## C18H12F4 in P-1, -1% uniaxial strain along [010]
rVV10 results
cell volume per atom: 10 Å3/atom
experiment: unstrained C18H12F4 (P-1): volume 10.41 Å³/atom (183 K, diffraction)

## Ir2CrTiB2 in P-62m
r2SCAN results
cell volume per atom: 11 Å3/atom

## Tl4SiS4 in Cc
r2SCAN+rVV10 results
cell volume per atom: 27 Å3/atom

## TiMn2O4 in Pnma
r2SCAN+U results
cell volume per atom: 12 Å3/atom
experiment: TiMn2O4 (Fd-3m): volume 11.67 Å³/atom (diffraction)

## Rh6Mn5As in Immm
r2SCAN results
cell volume per atom: 14 Å3/atom

## SnAuZr4C2 in P-6m2
BEEF-vdW results
cell volume per atom: 18 Å3/atom

## Th3P4-type Nd3Te4
BEEF-vdW results
cell volume per atom: 32 Å3/atom
experiment: volume 29.95 Å³/atom (diffraction)

## ScSbO4 in Pmmm
r2SCAN results
cell volume per atom: 12 Å3/atom

## VPuNaBr6 in P-31c
r2SCAN+U results
cell volume per atom: 31 Å3/atom

## SnHfCo2O6 in Pc
r2SCAN+U+rVV10 results
cell volume per atom: 11 Å3/atom

## MnTl2LiBr5 in Cmc2_1
r2SCAN+U+rVV10 results
cell volume per atom: 29 Å3/atom

## Pb0.486Ge0.514Te in Fm-3m, chemically disordered alloy
r2SCAN+rVV10 results
remark: The cell didn't keep the structure that is given, since the atoms of one kind of site moved 0.15 Å together, so its values are those of a distorted form
cell volume per atom: 31 Å3/atom

## MoNi4Pd2 in P1
r2SCAN results
cell volume per atom: 12 Å3/atom

## Tl5CeSe4 in C2/m
r2SCAN+rVV10 results
cell volume per atom: 31 Å3/atom

## Sn3Pd4YBa2 in P-4m2
r2SCAN results
cell volume per atom: 25 Å3/atom

## cubic antiperovskite Mg3NAs, at 10 GPa
SevenNet-l3i5 (machine-learned potential) results
cell volume per atom: 14 Å3/atom

## CuRu3 in Pmmm
HSE06 results
cell volume per atom: 13 Å3/atom

## TaHf2TiSi4 in Pmmm, -0.75% uniaxial strain along [100]
r2SCAN results
cell volume per atom: 16 Å3/atom

## MgSiPAs in I-42d, chemically disordered alloy
r2SCAN results
cell volume per atom: 22 Å3/atom

## Zr3N in P6322
PET-OMat-S (machine-learned potential) results
cell volume per atom: 18 Å3/atom

## NaBa2Nb5O15 in P4bm
r2SCAN results
cell volume per atom: 14 Å3/atom

## cubic perovskite SrGeO3
RPBE results
cell volume per atom: 12 Å3/atom
experiment: SrGeO3 (C2/c): volume 15.91 Å³/atom (293 K, diffraction)

## RuScBa2O6 in Fm-3m
r2SCAN results
cell volume per atom: 13 Å3/atom

## ZnPd12Ti3 in P4/mmm
r2SCAN results
cell volume per atom: 15 Å3/atom